Compound & Symmetry & System & Theory & Calculated band gap [eV] & experimental value \\
\hline
CuInSi2O6 & R3, No. 146 & - & r2SCAN+rVV10 & 0.61 & - \\
Cu3SbTe4 & P-43m, No. 215 & - & r2SCAN & 0.00 & - \\
Tl2Pu2HfSe6 & C2/m, No. 12 & - & HSE06 & 1.58 & - \\
V2MoTe6 & C2/m, No. 12 & +1.5% uniaxial strain along [100] & HSE06+D3(BJ) & 0.00 & - \\
Cu2InGaO4 & P-3m1, No. 164 & - & r2SCANh & 1.64 & - \\
RbAg2SbS4 & P3_221, No. 154 & - & B3LYP & 2.00 & - \\
SrCuZnF6 & C2, No. 5 & - & HSE06 & 4.76 & - \\
ThPd2Ge2 & I4/mmm, No. 139 & - & HSE06 & 0.00 & - \\
LiIO3 & P6_3, No. 173 & - & r2SCAN0 & 6.55 & band gap 4.43 eV (experimental indirect gap at room temperature) \\
Ca4PdIn & C2/c & (001) surface, 8.4 Å film & HSE06 & 0.00 & - \\
C14H24Cu2O22 & P-1, No. 2 & - & r2SCAN+rVV10 & 2.04 & - \\
KAg5Cl6 & C2/m, No. 12 & - & HSE06 & 2.95 & - \\
Na2YMoF8 & P2/m & - & HSE06 & 4.10 & - \\
PbCoBr4 & Cmcm, No. 63 & - & HSE06 & 3.31 & - \\
VReSe4 & Cm, No. 8 & at 4 GPa & r2SCAN+rVV10 & 0.00 & - \\
K3La2AsS2 & R-3m, No. 166 & - & r2SCAN & 0.00 & - \\
MgZn2Se3 & P3m1 & - & HSE06 & 2.64 & - \\
Ag2InF6 & P4_2/mnm, No. 136 & - & HSE06 & 0.00 & - \\
Li2PtBr6 & P-31m, No. 162 & - & HSE06 & 2.71 & - \\
As4SO7 & P-1, No. 2 & at 6 GPa & PBEsol+D3(BJ) & 2.21 & - \\
Cs2K2HgBi2 & R-3m, No. 166 & - & HSE06 & 0.99 & - \\
SrTeO3 & C2, No. 5 & - & HSE06 & 4.71 & - \\
Mo3Zn2N & P4_132, No. 213 & - & HSE06 & 0.00 & - \\
Na3LiTe2 & P-4m2, No. 115 & - & PBEsol & 2.18 & - \\